First-principles data

Crystal; Symmetry; System; Method; Remark; Result; observed
Zr2Fe; Pnma, #62; -; DFT-r2SCAN; -; product of resistivity and electron mean free path along the least favourable axis 37.3 ×10⁻¹⁶ Ω m²; -
Zr3GaC; Cmcm; -; DFT-r2SCAN; -; "SC gap 0.10 meV; London length λ_L 63 nm; coherence length in the superconducting state 550 nm; γ (with electron-phonon mass enhancement) 11 mJ/(K² mol of formula units); N(E_F) for both spins 0.62 per eV per atom; plasma frequency 3.8 eV"; -
TiVMn2; P4/mmm, #123; -; DFT-r2SCAN; -; average interband ε₂ between 800 and 2500 nm 34; -
Zr2SiN4; P-6m2; -; DFT-r2SCAN; -; E_f -1.42 eV per atom; -
Ta4GeP; P4/mcc, #124; -; DFT-r2SCAN; -; V/N 16.1 Å3/atom; -
C6H7ClO3; Pnma; -; DFT-HSE06; -; theoretical electronic band gap 4.03 eV; -
magnesium aluminum oxide spinel; -; holes; HSE06 with spin–orbit coupling; -; "S at carrier concentration 1e+18 cm⁻³ and T = 900 K 894 μV/K; S at carrier concentration 1e+19 cm⁻³ and T = 900 K 695 μV/K; S at carrier concentration 1e+20 cm⁻³ and T = 900 K 497 μV/K; S at carrier concentration 1e+21 cm⁻³ and T = 900 K 298 μV/K"; -
cubic Fe(110)/tetragonal MgF2(100) stack; -; -; r2SCAN+rVV10; -; "shortest interatomic distance across the interface 2.11 Å; interface dipole (ID) 0.24 eV"; -
LiAlSiO4·H2O; Pna21, #33; -; DFT-r2SCAN; -; "single-axis rms displacement u_rms (Li, 0 K) 0.082 Å; single-axis rms displacement u_rms (Al, 0 K) 0.044 Å; single-axis rms displacement u_rms (H, 0 K) 0.166 Å; single-axis rms displacement u_rms (Si, 0 K) 0.042 Å; single-axis rms displacement u_rms (O, 0 K) 0.064 Å"; -
Cu2ZnGeTe2S2; C2, #5; temperature: 300, mass of: S, mass: 79.0; Boltzmann equation in r2SCAN+rVV10, with S's mass set to 79; -; "r2SCAN Boltzmann-transport lattice thermal conductivity κ_lat at 300 K, averaged over x, y and z, with the mass of one element artificially changed 6.17 W m-1 K-1; lattice thermal conductivity along the most conductive direction at 300 K (BTE, r2SCAN, atomic mass of one element changed) 6.42 W m-1 K-1; r2SCAN BTE phonon thermal conductivity κ_ph in the direction of poorest heat conduction at 300 K, with one element assigned a different mass 5.93 W m-1 K-1; r2SCAN-BTE phonon thermal conductivity anisotropy factor (highest/lowest direction) at 300 K after changing the atomic mass of one element 1.08; r2SCAN BTE isotope-pure κ_ph at T = 300 K, averaged over directions, with one element assigned a different mass 6.25 W m-1 K-1; average phonon linewidth-to-frequency ratio at 300 K from the r2SCAN Boltzmann transport equation with the mass of one element modified 1.69 %"; -
lonsdaleite germanium; -; -; PET-OMAD-S (machine-learned potential); without LO-TO splitting; top zone-centre optical mode 285 cm-1; highest zone-centre phonon = 299 cm⁻¹ (4-layer polytype, powder, Raman)
wurtzite-derived beryllium silicon nitride; -; (010) slab; HSE06, as a correction to r2SCAN+rVV10; -; "surface IP (HSE06) 7.58 eV; HSE06 electron affinity of the most stable surface 1.11 eV"; -